Computed values

formula  symmetry  case  functional  remark  result  observed
SrAlSiH  P3m1  -1.5% biaxial strain in the (0001) plane  PBE  -  energy relative to the unstrained cell 4.703 meV/atom; mean in-plane stress, positive in tension -2.675 GPa  -
SrBiO2Cl  I41/amd  -  r²SCAN  -  density 6.04 g/cm³; energy above competing phases -50 meV/atom; cohesive energy 4.44 eV/atom  -
PbI2  I4/mmm  -  PBE  -  volume 43.4 Å³/atom  PbI2 (R-3m): volume = 41.84 Å³/atom (diffraction)
sodium peroxide  Cmce  -  r²SCAN  -  electronic permittivity 2.32  -
CaCuSb2  P4/nmm  wavelength: 633, thickness: 10  PBEsol, for the best-conducting or the mean polarisation  -  energy of the lowest plasmon for the best-conducting or the mean polarisation 2.32 eV  -
KNa$_{2}$BP$_{2}$  I4/mmm  -  r²SCAN  -  energy of formation -0.48 eV/atom  -
W$_{2}$IrCu  Pmm2  -  PBEsol  without LO-TO splitting  top optical phonon 230 cm-1  -
Na$_{3}$Hg  Fm-3m  -  r²SCAN  -  energy of formation -0.13 eV/atom  Na3Hg (phase not stated): formation enthalpy = -46.9 kJ/mol, or -0.122 eV/atom